DFT results

Formula & Symmetry & Method & Result & experimental value \\
\hline
CsAuO2 & Cmcm & HSE06 & theoretical minimum direct band gap 3.64 eV & - \\
triclinic Si8BAs & P1, #1 & r2SCAN & theoretical minimum direct band gap 1.40 eV & - \\
CaThN2 & I41/amd & r2SCAN & theoretical minimum direct band gap 1.34 eV & - \\
cubic LiSrBi & F-43m, #216 & HSE06 & theoretical minimum direct band gap 1.76 eV; theoretical density 4.74 g/cm³; decomposition energy ΔEd (compound minus competing phases) 161 meV/atom & - \\
orthorhombic SiO2 & C222_1, #20 & r²SCAN0 & theoretical minimum direct band gap 8.61 eV; theoretical density 2.23 g/cm³ & density = 2.26 g/cm³ (α-tridymite, natural mineral); SiO2 (P42/mnm): optical gap = 8.75 eV (single crystal, 290 K, optical absorption threshold) \\
tetragonal BaTiO3 & P4mm & HSE06 & theoretical minimum direct band gap 3.89 eV; theoretical density 6.00 g/cm³; decomposition energy ΔEd (compound minus competing phases) -26 meV/atom & smallest direct gap = 3.05 eV (298 K, optical absorption), density = 6.02 g/cm³ (perovskite) \\
rhombohedral Li5Ba2Sb3 & R3m, #160 & HSEsol & theoretical minimum direct band gap 1.59 eV; theoretical energy gap including spin-orbit interaction 1.00 eV; theoretical density 4.29 g/cm³; decomposition energy ΔEd (compound minus competing phases) 13 meV/atom & - \\
trigonal Zn3AsCl3 & P-3m1, #164 & HSE06 & theoretical minimum direct band gap 3.01 eV & - \\